DFT results

Task: estimate the an optimally tuned hybrid (PBE-based) result for BaAg2GeS4 (I-42m).
Answer: SR exact-exchange weight from optimal tuning 28.2 % and Wannier spread Ω of the orbital used for tuning 2.38 Å²

Q: What does r2SCAN give for Cu2ZnGeS4 (P-42m)?
A: The volume per atom is 18 A^3/atom.

As measured, KMgBi (P4/nmm) has a band gap of 0.02 eV (single crystal, 5.2 K, scanning tunnelling spectroscopy).
Q: What does HSE06 with spin-orbit coupling give for KMgBi (P4/nmm)?
A: The calculated VBM–CBM gap is 0.4 eV.

Task: estimate the r2SCAN result for LuBeGe (P6_3/mmc).
Answer: calculated density 8.47 g/cm3, energy of cohesion 4.68 eV per atom and total DOS at the Fermi energy 0.35 per eV per atom

Task: estimate the r2SCAN result for CaAg2Ge2 (I4/mmm).
Answer: highest Γ-point phonon frequency without LO–TO splitting 261 cm-1, lowest optical phonon frequency 67 cm-1 and ν(Ca) for oscillation in unison with its own images 137 cm-1

Task: estimate the PBE result for NdCuGa (Pnma).
Answer: calculated density 7.49 g/cm3, decomposition energy (negative if stable) -12 meV per atom and total DOS at the Fermi energy 0.83 per eV per atom

Task: estimate the PBEsol result for Ba2(BF4)F3 (I-4m2).
Answer: net magnetic moment μ 0.0 μB per atom

Q: What does r2SCAN give for BaAuI3 (Cm)?
A: The calculated density is 5.19 g/cm3, the decomposition energy (negative if stable) is 74 meV per atom and the energy of cohesion is 3.06 eV per atom.

Q: What does r2SCAN give for Ge3SiO8 (Pmm2)?
A: The calculated density is 5.782 g/cm3, the mean distance to the closest neighbouring atom is 1.830 Å, the lattice parameter a is 6.159 Å, the lattice parameter b is 6.165 Å and the unit-cell edge length c is 5.657 Å.

Q: What does PBEsol give for BAlP2 (P3m1)?
A: The Voigt–Reuss–Hill shear modulus is 71.82 GPa, the Hill Young's modulus E_H is 176.4 GPa, the C11 is 201.1 GPa, the C12 is 49.08 GPa and the C13 is 45.89 GPa.

Q: What does r2SCAN+rVV10 give for Ag2HgSnSe4 (Pc)?
A: The elastic shear modulus is 11 GPa and the elastic modulus is 30 GPa.

Q: What does r2SCAN give for OsSn4As4 (P1)?
A: The volume per atom is 24 A^3/atom.

Task: estimate the LDA result for BAl2P2As (I-4m2).
Answer: calculated direct gap E_g,dir 0.652 eV

Q: What does HSE06 give for Na2TiWO6 (P31c) (remark: without LO-TO splitting)?
A: The highest-frequency Γ mode without LO–TO splitting is 839 cm-1.

Q: What does r2SCAN give for Tm3Cu4Sn4 (C2/m)?
A: The formation energy from the elements is -0.5 eV per atom.

Q: What does MACE-MPA-0+D3(BJ) (machine-learned potential) give for a sheet of 1T-SnSe2 (P-3m1) (3 layers)?
A: The cleavage energy E_cl is 0.4 J m-2.

Experimentally, HgTe (zincblende, F-43m) has an electronic permittivity of 14.
Q: What does r2SCAN give for cinnabar HgTe?
A: The electronic dielectric constant is 12.22, the frequency of the lowest-lying optic mode at the zone centre is 21 cm-1, the frequency of the highest optical mode at the Γ point (LO–TO splitting included) is 181 cm-1 and the average frequency ω_avg of the polar lattice vibrations is 33 cm-1.

Q: What does LDA give for the neutral Te vacancy (next to 3 Nb) in NbWTe4 (P-6m2) (24-atom supercell, elemental reference states) (remark: doubtful: it includes the strain energy of another functional's geometry)?
A: The formation enthalpy is 2.2 eV.

Task: estimate the DD-r2SCANH with spin-orbit coupling result for monoclinic InSe.
Answer: energy by which the lowest direct gap exceeds the band gap with the DD-r2SCANH functional 0.31 eV

Q: What does PBEsol give for Cd2PbS3 (I-4m2)?
A: The volume per atom is 28 A^3/atom.

Q: What does r2SCAN give for BaAlReO6 (P312) (spin-paired calculation)?
A: The calculated density is 5.82 g/cm3 and the energy of cohesion is 5.92 eV per atom.

In the lab, CuInS2 (roquesite, I-42d) shows a density of 4.8 g/cm³ (given as specific gravity).
Task: estimate the r2SCAN result for CuInS2 (Pna2_1).
Answer: calculated density 4.75 g/cm3, decomposition energy (negative if stable) -39 meV per atom and energy of cohesion 3.68 eV per atom

Q: What does PBE+D3(BJ) give for MoSeTe (R3m)?
A: The lowest Γ-point phonon frequency excluding acoustic modes (imaginary reported as negative) is 139.0 cm-1, the lattice thermal conductivity at 300 K, averaged over x, y and z is 20.22 W/mK, the κ_lat ⊥ c at 300 K is 28.32 W/mK, the κ_L,c(300 K) is 4.017 W/mK and the average lattice thermal conductivity of the isotopically pure crystal at 300 K is 21.71 W/mK.

Q: What does LDA give for alpha-quartz SiO2 (P3_121) ((0001)-plane biaxial strain: -1%) (remark: doubtful)?
A: The m_h* (harmonic average over directions) is 3.422 m₀.

Task: estimate the r2SCAN result for ZnTe, doped with 10^16.65 cm⁻³ P, grown at 800 °C with anion share 0.2.
Answer: log₁₀ of the hole density in cm⁻³ 17.47, acceptor level measured from the valence-band edge 0.0447 eV and dopant supersaturation -1.35 eV

Q: What does r2SCAN give for LaTi(BO3)2 (R-3)?
A: The volume per atom is 11 A^3/atom.

Q: What does r2SCAN+U give for Mn7CrO12 (C2/c)?
A: The maximum local moment m_max is 3.44 μ_B, the net magnetization is 1.72 T and the ferromagnetic stabilization energy relative to the lowest competing magnetic order is 6 meV per magnetic atom.

Task: estimate the HSE06 result for Ag3V5O14 (P31m).
Answer: calculated smallest direct gap 3.35 eV

In the lab, unstrained LaCl3 (P63/m) shows a band gap of 7.0 eV.
Task: estimate the HSE06 result for hexagonal LaCl3 ((0001)-plane biaxial strain: -1.5%).
Answer: calculated direct gap E_g,dir 5.840 eV

Task: estimate the r2SCAN+rVV10 result for Rb2Te2 (Pbam).
Answer: volume per atom 39 A^3/atom

Q: What does r2SCAN+U give for Mn2TeO6 (P2)?
A: The maximum local moment m_max is 4.28 μ_B, the net magnetization is 0.87 T and the ferromagnetic stabilization energy relative to the lowest competing magnetic order is 2 meV per magnetic atom.

Q: What does PBEsol give for Hf2CuAl (P4/mmm)?
A: The volume per atom is 17 A^3/atom.